Calculated properties

1. CoPt0.5Sn0.5F6 (R-3), random solid solution: r²SCAN+U volume 13 Å^3/atom
2. Mg-Cu-Au compound MgCu5Au7 (Imm2): r2SCAN volume 16 Å^3/atom
3. Al2SeS (Cm): r²SCAN+D3(BJ) volume 24 Å^3/atom
4. NiVO3 (nickel vanadium oxide) (P-1): r²SCAN+U volume 10 Å^3/atom
5. Co2Al2S5 (cobalt aluminum sulfide) (P1): r²SCAN+rVV10 volume 20 Å^3/atom
6. B1 lead monotelluride: r²SCAN+D4 volume 34 Å^3/atom; vs experiment: volume 29.18 Å³/atom (diffraction)
7. Mg5CrSe6 (magnesium chromium selenide) (C2/m): r2SCAN volume 20 Å^3/atom
8. Y-Ti-Rh compound YTi2Rh3 (P4/mmm): r2SCAN volume 16 Å^3/atom
9. Hf4GaO8 (F-43m): SevenNet-0 (machine-learned potential) volume 16 Å^3/atom
10. Y-Ta-Fe compound YTa2Fe3 (P4/mmm): r2SCAN volume 16 Å^3/atom
11. Li4MgIn2GeTe4Se4 (P-42m): r²SCAN+rVV10 volume 28 Å^3/atom
12. BaCF (C2/m), -1.2% (001) biaxial strain: r2SCAN volume 21 Å^3/atom